Computed values

Q: What does PET-MAD-S 1.6 (machine-learned potential) give for rhombohedral magnesium palladium silicide Mg₂Pd₃Si (space group R3̄m, No. 166)?
A: The mean atomic volume is 16.1 Å^3/atom.

Q: What does r2SCANh give for cubic magnesium tin carbide Mg₃₂SnC₁₅ (space group Im3̄m, No. 229)?
A: The mean atomic volume is 13.9 Å^3/atom.

Task: estimate the r2SCAN result for cubic intermetallic CsSn (space group P4̄3n, No. 218).
Answer: mean atomic volume 49.5 Å^3/atom
When it is measured, the volume is 47.12 Å³/atom (diffraction).

Q: What does r2SCAN give for tetragonal intermetallic La₂YRh₄Sn₃ (space group P4̄m2, No. 115)?
A: The mean atomic volume is 22.4 Å^3/atom.

Task: estimate the r2SCAN result for tetragonal lead tin cadmium selenide PbSnCdSe₃ (space group I4mm, No. 107).
Answer: mean atomic volume 27.0 Å^3/atom

Task: estimate the r2SCAN result for orthorhombic lithium silver selenide LiAgSe (space group Fddd, No. 70).
Answer: mean atomic volume 21.4 Å^3/atom

Task: estimate the WC result for tetragonal intermetallic Sr₃Zn (space group P4/mmm, No. 123).
Answer: mean atomic volume 37.4 Å^3/atom

Task: estimate the TM result for hexagonal titanium sulfide Ti₂S (space group P6₃/mmc, No. 194).
Answer: mean atomic volume 15.8 Å^3/atom
As measured, Ti2S (Pnnm) has a volume of 14.72 Å³/atom (diffraction).

Q: What does SevenNet-0+D3(BJ) (machine-learned potential) give for monoclinic hafnium platinum selenide Hf₃Pt₂Se₁₀ (space group C2/m, No. 12)?
A: The mean atomic volume is 22.4 Å^3/atom.

Q: What does r2SCAN give for rhombohedral intermetallic TiNb₃Co₇Cu (space group R3m, No. 160) ([112̄0] axis strained uniaxially by -1.5%)?
A: The mean atomic volume is 12.3 Å^3/atom.

Task: estimate the HSE12s result for orthorhombic intermetallic LiInMn₂Sn₂ (space group Imma, No. 74).
Answer: mean atomic volume 23.3 Å^3/atom

Task: estimate the HSE06 result for orthorhombic BeZnSnGeP₄ (space group Aem2, No. 39).
Answer: mean atomic volume 20.0 Å^3/atom

Task: estimate the SevenNet-0 (machine-learned potential) result for trigonal intermetallic NiAg₂CuIn₂ (space group P3m1, No. 156).
Answer: mean atomic volume 17.0 Å^3/atom

Task: estimate the r2SCAN+U result for CeNi2F8 (space group C2/m).
Answer: mean atomic volume 10.5 Å^3/atom

Q: What does PET-OMat-S (machine-learned potential) give for orthorhombic ordered CuSn₀.₅Si₀.₅O₃ (space group Pmm2, No. 25) (remark: not the ground state)?
A: The mean atomic volume is 13.5 Å^3/atom.

Q: What does r2SCAN give for La3Pd2Au9 (space group Immm)?
A: The mean atomic volume is 21.4 Å^3/atom.

Task: estimate the r2SCAN+rVV10 result for monoclinic sodium manganese telluride Na₃Mn₄Te₆ (space group C2/m, No. 12).
Answer: mean atomic volume 29.3 Å^3/atom

Q: What does r2SCAN+rVV10 give for cubic francium terbium silver bromide Fr₂TbAgBr₆ (space group Fm3̄m, No. 225)?
A: The mean atomic volume is 35.2 Å^3/atom.

Q: What does vdW-DF-cx give for orthorhombic BAl₃Sb₂As₂ (space group Cmm2, No. 35)?
A: The mean atomic volume is 23.8 Å^3/atom.

Q: What does r2SCAN give for NdPdGa (space group Pnma)?
A: The mean atomic volume is 20.9 Å^3/atom.

Q: What does r2SCAN give for tetragonal intermetallic Sr₂CaAu₄Al₃ (space group P4̄m2, No. 115)?
A: The mean atomic volume is 23.2 Å^3/atom.

Q: What does r2SCAN give for orthorhombic intermetallic Y₂RuPdAl₄ (space group Amm2, No. 38)?
A: The mean atomic volume is 19.0 Å^3/atom.

Q: What does LDA give for cubic zirconium silicide ZrSi₃ (space group Pm3̄m, No. 221)?
A: The mean atomic volume is 15.1 Å^3/atom.

Q: What does TM give for cesium silver bismuth bromide double perovskite (at 6 GPa)?
A: The mean atomic volume is 30.5 Å^3/atom.

Task: estimate the LDA result for trigonal strontium aluminum carbide SrAl₂C₂ (space group P3̄m1, No. 164).
Answer: mean atomic volume 13.6 Å^3/atom

Task: estimate the PBEsol result for TiAu4 (space group I4/m).
Answer: mean atomic volume 16.5 Å^3/atom

Task: estimate the r2SCAN result for tetragonal intermetallic VMo₅Al₂ (space group P4̄m2, No. 115).
Answer: mean atomic volume 14.9 Å^3/atom

Q: What does PBEsol give for trigonal calcium tin telluride CaSn₂Te₃ (space group P3̄m1, No. 164)?
A: The mean atomic volume is 31.5 Å^3/atom.

Q: What does r2SCAN give for Rh3IrCu (space group P-1)?
A: The mean atomic volume is 13.5 Å^3/atom.

Q: What does HSE06 give for cubic KTaO₃ (potassium tantalate) (space group Pm3̄m, No. 221)?
A: The mean atomic volume is 12.7 Å^3/atom.
When it is measured, the volume is 12.69 Å³/atom (298 K, diffraction).

Q: What does r2SCAN+rVV10 give for orthorhombic ordered FrI₀.₈Cl₀.₂ (space group Immm, No. 71)?
A: The mean atomic volume is 56.4 Å^3/atom.

Task: estimate the PET-MAD-S 1.6 (machine-learned potential) result for trigonal Ga₄In₂As₅Sb (space group P3m1, No. 156).
Answer: mean atomic volume 25.7 Å^3/atom